Measurements on Rb2MnF5 (P4/mmm) find a Curie-Weiss temperature of -400 K (magnetic susceptibility). We ran PBE force theorem on Rb2MnF5 (P4/mmm) (transition: Néel) and found that its Curie-Weiss temperature by the force theorem is -339 K.
We ran r2SCAN meta-GGA on TiNi3-type ThPd3 (P63/mmc) and found that its Fermi velocity is 5.52 10⁵ m/s.
We ran r2SCAN meta-GGA on YNiAl2Si (Cmmm) and found that its density is 4.29 g/cm³, its energy above competing phases is 140 meV/atom, its cohesive energy is 4.69 eV/atom and its states at Fermi level is 0.58 per eV per atom.
We ran optB86b-vdW on CaHfPt2Sb2 (P-4m2) and found that its density is 10.44 g/cm³ and its energy above competing phases is -49 meV/atom.
When Na2HPO4 (Pmn21) is calculated with r2SCAN meta-GGA (remark: without LO-TO splitting), the highest zone-center phonon is 3045 cm-1.
As measured, CoPt (P4/mmm) has a volume of 13.34 Å³/atom (diffraction). When CoPt (I4_1/amd) is calculated with DFT (PBE), the volume is 14 Å³/atom.
We ran revPBE+D3(BJ) on SnGeS4 (I41/a) and found that its calculated widest gap near the Fermi level is 1.070 eV and its calculated gap between filled and empty levels is 1.070 eV.
When LaPdBi (F-43m) is calculated with r2SCAN meta-GGA, the density is 9.09 g/cm³, the energy above competing phases is -95 meV/atom and the cohesive energy is 4.54 eV/atom.
We ran DFT (PBEsol) on Al2PAs (P3m1) and found that its elastic constant C33 is 159.3 GPa, its elastic constant C44 is 33.41 GPa, its Poisson's ratio (Hill average) is 0.279, its Vickers hardness (empirical estimate) is 6.212 GPa, its longitudinal speed of sound in a polycrystal is 6.608 km/s and its transverse speed of sound in a polycrystal is 3.661 km/s.
When Na2OsTaO6 (P21/c) is calculated with r2SCAN meta-GGA, the volume is 11 Å³/atom.
We ran r²SCAN+U ΔSCF, scaled to measurement on Sr3PO4N (Fmm2) and found that its estimated energy of Eu²⁺'s lowest 4f-5d absorption is 2.30 eV.
When a (100) film of CoAl6 (about 9 Å thick ({310} on the underlying cubic axes)) is calculated with revPBE, the calculated band gap is 0.0 eV.
When FeNiSb4 (P2/m) is calculated with r2SCAN meta-GGA, the spin polarisation of the current, negative for the minority spin is 0.0 %, the lowest plasma frequency of any direction is 1.64 eV, the highest plasma frequency of any direction is 4.87 eV, the resistivity times mean free path is 29.4 10⁻¹⁶ Ω m², the resistivity times mean free path, along the best axis is 13.9 10⁻¹⁶ Ω m² and the resistivity times mean free path, along the worst axis is 87.8 10⁻¹⁶ Ω m².
We ran r2SCAN meta-GGA on WTaAl2 (P4/mmm) (on the lattice of TiTaAl2) and found that its resistivity times mean free path, ρλ (in the basal plane) is 8.091 10⁻¹⁶ Ω m² and its resistivity times mean free path, ρλ (along c) is 9.914 10⁻¹⁶ Ω m².
We ran DFT-LDA on WRuSi (F-43m) and found that its formation energy is -0.2 eV/atom.
As measured, AuCd (phase not stated) has a formation enthalpy of -9.28 kcal/mol (298.15 K). We ran r2SCAN meta-GGA on AuCd (P-6m2) and found that its formation energy is -0.1 eV/atom.
When HfGeO4 (Cmmm) is calculated with r2SCAN meta-GGA, the static dielectric constant is 20.
When MgSnO2 (P4mm) (P = 2 GPa) is calculated with HSE03+SOC, the calculated band gap is 1.7 eV.
We ran r²SCAN linear response, mean field on SrFe2O4 (R32) and found that its mean-field Néel temperature by linear response is 1687 K.
We ran DFT (PBEsol) on InWO3 (Pm-3m) (wavelength: 633, thickness: 200) and found that its least plasma energy over polarisations is 5.16 eV, its ratio of the second-greatest to the greatest of the three principal plasma energies is 1, its reflectance at 633 nm is 34 %, its plasmonic quality −ε1/ε2 at 633 nm is 0.00, its lightness L* is 59 and its redness a* is 7.
When La3Fe2O10 (C2/m) is calculated with DFT (PBE), the formation energy is -2.2 eV/atom.
When Y2C (R-3m) (P = 3 GPa) is calculated with DFT (PBEsol) (remark: doubtful), the resistivity times mean free path, ρλ (along c) is 26.23 10⁻¹⁶ Ω m².
We ran HSE03 on a S dopant on a Se site (site 1 of 2) in Cd3Se2Te (P3m1) (1/18 substitution) and found that its calculated widest gap near the Fermi level is 0.775 eV and its calculated gap between filled and empty levels is 0.775 eV.
When Ti4AlSi7 (I-4m2) is calculated with r2SCAN meta-GGA, the magnetic moment is 0.0 μB/atom.
When PdAl (P2_13) is calculated with PET-OMAD-S (machine-learned potential), the longitudinal speed of sound in a polycrystal is 5.544 km/s, the transverse speed of sound in a polycrystal is 2.920 km/s and the elastic Debye temperature is 401.1 K.
Experiment gives AgInO2 (R-3m) at ambient pressure a volume of 14.63 Å³/atom (diffraction). We ran DFT (PBE) on delafossite AgInO2 (R-3m) (at 4 GPa) and found that its volume is 15 Å³/atom.
We ran PET-MAD-S 1.6+D3(BJ) (machine-learned potential) on an atomically thin sheet of 3R-MoSe2 (2 layers thick) and found that its cleavage energy is 0.5 J/m2.
When LiHB2O4 (Pc) is calculated with r2SCAN meta-GGA, the magnetic moment is 0.0 μB/atom.
When Ir5Ga4Sn2 (P4/mmm) is calculated with r2SCAN meta-GGA, the magnetic moment is 0.0 μB/atom.
We ran DFT (PBE) on RbCd4As3 (R-3m) and found that its formation energy is -0.3 eV/atom.
We ran r2SCAN meta-GGA on ZrNbF8 (Cmmm) and found that its density is 4.12 g/cm³, its energy above competing phases is 72 meV/atom and its cohesive energy is 5.49 eV/atom.
When SbAs3S6 (Pc) (gap: HSE06, wavelength: 589, thickness: 500) is calculated with r²SCAN+rVV10, the calculated Kane energy of the transition across the least direct gap is 0.00 eV.